First-principles data

According to HSEsol, Li₂Tl₂GeTe₄ [Fmm2] has a calculated band gap of 0.85 eV.
At the HSE06 level, CsAg₃Br₄ [Pm3̄m] shows a calculated band gap of 2.03 eV.
At the HSE06 level, HfTiZr₄Si₄ [P4/m] (biaxially strained by +2% in the (001) plane, cell otherwise fixed) shows a calculated band gap of 0.00 eV.
At the PBEsol level, PbGe₂Si₅ [Pmm2] shows a calculated band gap of 0.00 eV.
According to r²SCAN, MnRu₄Al₃ [P4/mmm] has a calculated band gap of 0.00 eV.
At the HSE06 level, CoRhSb₂ [Pnnm] shows a calculated band gap of 0.00 eV.
At the HSE06 level, RbAg₃Ca₄F₁₂ [Im3̄] shows a calculated band gap of 4.40 eV.
According to DD-r2SCANH, Rb₂SiSb₂ [Ibam] (biaxially strained by -0.5% in the (010) plane) has a calculated band gap of 1.54 eV.
According to ωB97X, NaBiHf₂O₆ [C2/m] (same cell size and shape as NaBiTi₂O₆) has a calculated band gap of 8.47 eV.
According to HSE06, GeV₄S₈ [F4̄3m] has a calculated band gap of 1.03 eV. As measured, GeV4S8 (F-43m) has a band gap of 0.35 eV (cubic lacunar spinel, single crystal, 300 K, infrared reflectivity).
According to HSE06, pyrite CuS₂ has a calculated band gap of 0.00 eV. In the lab, it shows a band gap of 0 eV (pyrite, a metal, no gap).
According to r²SCAN, ScSnH [Pnma] has a calculated band gap of 0.00 eV.
At the HSE06 level, ZnFeSn₂O₆ [P1] shows a calculated band gap of 1.15 eV.
At the HSEsol level, MgCd3S4 [I-42m] shows a calculated band gap of 2.60 eV.
According to HSE06, Hf4TaW3Si4 [I-42m] (-2.25% biaxial strain in the (001) plane) has a calculated band gap of 0.00 eV.
At the HSE06 level, Ga₃Rh₅O₁₂ [R3] shows a calculated band gap of 2.96 eV.